{"formula": "ZnHgS2", "sg": "Pmn21", "xc": "DFT-PBEsol", "volume per atom [Å³/atom]": 23}
{"formula": "RbLiLa2S4", "sg": "Cmcm", "xc": "r2SCAN+rVV10", "volume per atom [Å³/atom]": 27}
{"formula": "Ni5O8", "sg": "C2/m", "xc": "r2SCAN+U", "volume per atom [Å³/atom]": 9}
{"formula": "ScCrB4", "sg": "Pbam", "xc": "DFT-r2SCAN", "volume per atom [Å³/atom]": 9}
{"formula": "PbCl2", "sg": "P21/m", "case": "+1.5% biaxial strain in the (100) plane", "xc": "DFT-r2SCAN", "volume per atom [Å³/atom]": 30, "experiment": "unstrained PbCl2 (Pnma): volume = 25.91 Å³/atom (diffraction)"}
{"formula": "Sn2TaSe4Te2", "sg": "C2/m", "xc": "HSE06+D3(BJ)", "volume per atom [Å³/atom]": 26}
{"formula": "C9H5CrFO3", "sg": "P21/c", "xc": "r2SCAN+rVV10", "volume per atom [Å³/atom]": 11}
{"formula": "RbBrF", "sg": "I4/mmm", "xc": "PET-MAD-S 1.6 (machine-learned potential)", "volume per atom [Å³/atom]": 27}
{"formula": "Rb2K2SeS", "sg": "Pmn21", "case": "-0.5% biaxial strain in the (010) plane", "xc": "DFT-r2SCAN", "volume per atom [Å³/atom]": 34}
{"formula": "La2Pd4Sb2AsP", "sg": "P-4m2", "case": "1 + 1 superlattice", "xc": "PET-OMat-S (machine-learned potential)", "volume per atom [Å³/atom]": 21}
{"formula": "CaAgZnSi2", "sg": "F222", "case": "I-4m2 order", "xc": "DFT-r2SCAN", "volume per atom [Å³/atom]": 18}
{"formula": "La8PtSe4S3", "sg": "R-3m", "xc": "r2SCAN+rVV10", "volume per atom [Å³/atom]": 27}
{"formula": "La2TiN2Se2", "sg": "I4/mmm", "xc": "DFT-r2SCAN", "volume per atom [Å³/atom]": 19}
{"formula": "ZrVMn4", "sg": "R3m", "xc": "DFT-r2SCAN", "volume per atom [Å³/atom]": 15}
{"formula": "YNiC2", "sg": "Amm2", "xc": "BEEF-vdW", "volume per atom [Å³/atom]": 12}
{"formula": "Pd3ZnO6", "sg": "Cmmm", "xc": "DFT-r2SCAN", "volume per atom [Å³/atom]": 11}
{"formula": "Ca2Ni2Si", "sg": "C2/c", "xc": "DFT-r2SCAN", "volume per atom [Å³/atom]": 19}
{"formula": "Sc2FeCo3", "sg": "R-3m", "case": "-1.6% biaxial strain in the (0001) plane", "xc": "DFT (LDA)", "remark": "doubtful", "volume per atom [Å³/atom]": 12}
{"formula": "anti-B-sesquioxide-type Mg3N2", "xc": "r2SCANh", "volume per atom [Å³/atom]": 11}
{"formula": "In3VO7", "sg": "R3m", "case": "-2% biaxial strain in the (0001) plane", "xc": "DFT-r2SCAN", "volume per atom [Å³/atom]": 15}
{"formula": "Mo5Se4", "sg": "I4/m", "case": "no spin", "xc": "DFT-r2SCAN", "volume per atom [Å³/atom]": 19}
{"formula": "C18H18N2O6", "sg": "P-1", "xc": "r2SCAN+rVV10", "volume per atom [Å³/atom]": 9, "experiment": "volume = 9.24 Å³/atom (100 K, diffraction)"}
{"formula": "CrB-type YSi", "xc": "DFT-PBEsol", "volume per atom [Å³/atom]": 21}
{"formula": "TaRh2B4", "sg": "Immm", "case": "-0.75% uniaxial strain along [001]", "xc": "DFT-HSE06", "volume per atom [Å³/atom]": 9}
{"formula": "ε-InSe", "case": "+1.5% uniaxial strain along [11-20]", "xc": "rVV10", "volume per atom [Å³/atom]": 31}
{"formula": "YAlSi", "sg": "P-6m2", "xc": "DFT-r2SCAN", "volume per atom [Å³/atom]": 20, "experiment": "YAlSi (Cmcm): volume = 19.57 Å³/atom (diffraction)"}
{"formula": "Fe3Pt13", "sg": "Amm2", "xc": "DFT-r2SCAN", "volume per atom [Å³/atom]": 15}
{"formula": "MnAu2", "sg": "Immm", "xc": "MACE-MPA-0 (machine-learned potential)", "volume per atom [Å³/atom]": 17}
{"formula": "Ho6Co2Al", "sg": "Immm", "xc": "DFT-r2SCAN", "volume per atom [Å³/atom]": 24}
{"formula": "TiNi5Al2", "sg": "Cmmm", "xc": "DFT-r2SCAN", "volume per atom [Å³/atom]": 12}
{"formula": "Mg2SnSiN4", "sg": "Cm", "case": "1 + 1 superlattice", "xc": "DFT-HSE06", "volume per atom [Å³/atom]": 12}
{"formula": "Ag2CdSnTe4", "sg": "I-42m", "case": "-2% uniaxial strain along [001]", "xc": "DFT-PBEsol", "volume per atom [Å³/atom]": 33}